Computed values

| Compound | Space group | Case | experiment | Functional | Remark | Result |
|---|---|---|---|---|---|---|
| Rh2HfIn | P4/mmm | - | - | DFT-r2SCAN | - | λ_dip (reflectance) 420 nm; reflectance R(λ_dip) 38 % |
| tetragonal Cs₃MgH₅ | No. 140 | (110)-oriented surface, Cs₂H₂-terminated, with Cs beneath, from the bulk band edges | - | DFT-HSE06 | - | surface IP 4.05 eV |
| orthorhombic Mg₃CdSe₄ | No. 65 | same cell size and shape as Mg₃ZnSe₄ | - | DFT-PBEsol | doubtful | static dielectric constant ε_0 17.6 |
| cubic La2O3 | Ia-3 | holes | - | r2SCAN + SOC | - | absolute Seebeck coefficient S(T = 900 K) at doping level N = 1e+18 cm⁻³ 809 μV K⁻¹; absolute Seebeck coefficient S(T = 900 K) at doping level N = 1e+19 cm⁻³ 611 μV K⁻¹; absolute Seebeck coefficient S(T = 900 K) at doping level N = 1e+20 cm⁻³ 413 μV K⁻¹; absolute Seebeck coefficient S(T = 900 K) at doping level N = 1e+21 cm⁻³ 223 μV K⁻¹ |
| Sn (100) grown on Sb₂Te (0001) | - | - | - | r2SCAN+rVV10 | - | interface separation energy 0.50 J m-2; shortest nearest-neighbour distance across the interface 3.12 Å; ΔΦ (Sn relative to Sb₂Te) -0.13 eV |
| rhombohedral Y₄Pt₂Ag | No. 166 | - | - | DFT-r2SCAN | - | ε_2^inter(3 eV) 4.1; ε_2^inter(5 eV) 9.6 |
| monoclinic V₃IrPt₂ | No. 12 | - | - | DFT-HSE06 | without LO-TO splitting | ω_max(Γ) 266 cm-1 |
| orthorhombic AlO(OH) | No. 36 | - | - | DFT-r2SCAN | - | powder d_eff 0.65 pm/V; d_max for E(2ω) ∥ E(ω) 1.15 pm/V; Miller δ 0.123 pm/V |
| NaCrGeSe3 | P21/m | - | - | DFT-HSE06 | - | calculated minimum direct band gap 1.40 eV |
| P63/mmc Mg(10-10) on P21/c GeS2(001) | - | - | - | r2SCAN+rVV10 | this method failed a lab check: work of separation | interface separation energy 1.13 J m-2 |
| Au2NbVS4 | P-6m2 | (0001) surface, ending in Au over S and V | - | DFT-r2SCAN | - | E_vac − E_F 5.65 eV |
| CaAl2Si2-type BaCd₂As₂ | No. 164 | mobile holes (h⁺) | - | HSE06 + SOC | - | absolute Seebeck coefficient S(T = 900 K) at doping level N = 1e+18 cm⁻³ 558 μV K⁻¹; absolute Seebeck coefficient S(T = 900 K) at doping level N = 1e+19 cm⁻³ 399 μV K⁻¹; absolute Seebeck coefficient S(T = 900 K) at doping level N = 1e+20 cm⁻³ 220 μV K⁻¹; absolute Seebeck coefficient S(T = 900 K) at doping level N = 1e+21 cm⁻³ 98 μV K⁻¹ |
| 14H-SiC | - | - | SiC (4H, P63mc): hole mass = 0.66 m_e (in the basal plane, uppermost valence band, optically detected cyclotron resonance), hole mass = 1.75 m_e (along c) | DFT-r2SCAN | - | valence-band hole effective mass within the ab plane 1.2 m_0; hole effective mass along c 2.9 m_0 |
| tetragonal SrPb₂SnTe₄ | No. 123 | - | - | r2SCAN+rVV10 | - | V/N 34.5 Å3/atom |
| trigonal Sc₃InN₄ | No. 164 | - | - | DFT-r2SCAN | - | magnetic moment 0.00 μB per atom |
| hexagonal Hf₄SiC₂S | No. 187 | - | - | DFT-r2SCAN | - | per-atom electron population of the occupied S(3p) states 4.6; band center ε_3p − E_F of occupied S states -5.55 eV |
| tetragonal BaMg₃₀MnO₃₂ | No. 123 | - | - | r2SCAN+U shifted to the HSE06 gap | - | photon energy at which the direct absorption coefficient reaches 1 μm⁻¹ 5.90 eV; calculated optical absorption onset relative to E_g 1.91 eV; photon energy at which the direct absorption coefficient reaches 10 μm⁻¹ 6.54 eV; direct absorption coefficient at 589 nm 0.00 per μm; ideal PCE at 0.5 μm absorber thickness (direct transitions only) 0.0 % |
| SrSiO3 | Pm-3m | holes | - | HSE06 + SOC | - | absolute Seebeck coefficient S(T = 900 K) at doping level N = 1e+18 cm⁻³ 824 μV K⁻¹; absolute Seebeck coefficient S(T = 900 K) at doping level N = 1e+19 cm⁻³ 626 μV K⁻¹; absolute Seebeck coefficient S(T = 900 K) at doping level N = 1e+20 cm⁻³ 428 μV K⁻¹; absolute Seebeck coefficient S(T = 900 K) at doping level N = 1e+21 cm⁻³ 233 μV K⁻¹ |
| C5H2S4 | P212121 | - | volume = 15.96 Å³/atom (294 K, diffraction) | r2SCAN+rVV10 | - | V/N 15.2 Å3/atom |
| orthorhombic In₅PAsSb₃ | No. 44 | - | - | DFT-HSE06 | - | calculated direct band gap 0.299 eV |
| TbCl2F | C2/c | at 300 K | - | DFT-r2SCAN | - | percentage ratio of third-order to harmonic forces under classical thermal sampling 18; four-phonon percentage of the total scattering rate of heat-carrying phonons 9; coherences' conductivity κ_C as a percentage of total lattice thermal conductivity 9 |
| WTe₂/Mo₀.₂₅W₀.₇₅Se₂ van der Waals heterostructure | - | - | - | r2SCAN+rVV10 | - | interlayer binding energy 17.4 meV/Å^2; interlayer distance d 3.74 Å; interface dipole barrier -0.0324 eV |
| monoclinic In₄GaPAs₄ | No. 8 | (010)-oriented surface, 6.3 Å thick | - | r2SCAN+rVV10 | - | surface IP 5.21 eV |
| hexagonal Zr₅Zn₃In | No. 193 | - | - | DFT-r2SCAN | - | magnetic moment 0.00 μB per atom |